According to r²SCAN+U, Ni2Co(PO4)2 [P2_1] has a highest phonon frequency ω_max of 1150 cm-1, a maximum ωLO(Γ) of 1150 cm-1, an average phonon frequency of 468 cm-1, an equivalent Debye temperature for the first phonon frequency moment of 898 K, a largest phonon DOS gap of 216 cm-1 and a zero-point vibrational energy (ZPVE) of 87.1 meV atom⁻¹.

At the r²SCAN+rVV10 level, arsenic pentasulfide (As2S5) [C2/c] shows a highest phonon frequency ω_max of 542 cm-1, an average phonon frequency of 208 cm-1, an equivalent Debye temperature for the first phonon frequency moment of 399 K, a largest phonon DOS gap of 143 cm-1, a zero-point vibrational energy (ZPVE) of 38.7 meV atom⁻¹ and a constant-volume specific heat (Cv, 298 K) of 0.505 J/g·K.

According to r2SCAN meta-GGA, α-quartz-type aluminum phosphate has a highest phonon frequency ω_max of 1245 cm-1, a maximum ωLO(Γ) of 1245 cm-1, an average phonon frequency of 551 cm-1, an equivalent Debye temperature for the first phonon frequency moment of 1057 K, a largest phonon DOS gap of 317 cm-1 and a zero-point vibrational energy (ZPVE) of 102.5 meV atom⁻¹. As measured, it has a Debye temperature of 492.5 K (α-quartz type, 298 K, from elastic constants, ultrasonic pulse).

At the r²SCAN+rVV10 level, K2AgAuTe2 [P-6m2] (remark: may be too low, without LO-TO splitting) shows a highest phonon frequency ω_max of 171 cm-1.

At the r²SCAN+rVV10 level, CaCuBi [P6_3/mmc] (remark: has imaginary modes; may be too low, without LO-TO splitting) shows a highest phonon frequency ω_max of 217 cm-1.

At the r²SCAN+rVV10 level, ordered AgTe0.5S0.5 [Cmc2_1] shows a highest phonon frequency ω_max of 284 cm-1, an average phonon frequency of 120 cm-1, an equivalent Debye temperature for the first phonon frequency moment of 230 K, a largest phonon DOS gap of 33 cm-1, a zero-point vibrational energy (ZPVE) of 22.3 meV atom⁻¹ and a constant-volume specific heat (Cv, 298 K) of 0.256 J/g·K.

At the r2SCAN meta-GGA level, YPtSb [F-43m] shows a highest phonon frequency ω_max of 205 cm-1, a maximum ωLO(Γ) of 187 cm-1, an average phonon frequency of 129 cm-1, an equivalent Debye temperature for the first phonon frequency moment of 248 K, a largest phonon DOS gap of 27 cm-1 and a zero-point vibrational energy (ZPVE) of 24.1 meV atom⁻¹. Experimentally, YPtSb (F-43m) has a Debye temperature of 283 K (polycrystal, 92.4% dense, from elastic constants, from ultrasonic pulse-echo speeds of sound).

According to r2SCAN meta-GGA, LaRh2P2 [P4/nmm] has a highest phonon frequency ω_max of 383 cm-1, an average phonon frequency of 196 cm-1, an equivalent Debye temperature for the first phonon frequency moment of 376 K, a largest phonon DOS gap of 18 cm-1, a zero-point vibrational energy (ZPVE) of 36.5 meV atom⁻¹ and a constant-volume specific heat (Cv, 298 K) of 0.281 J/g·K.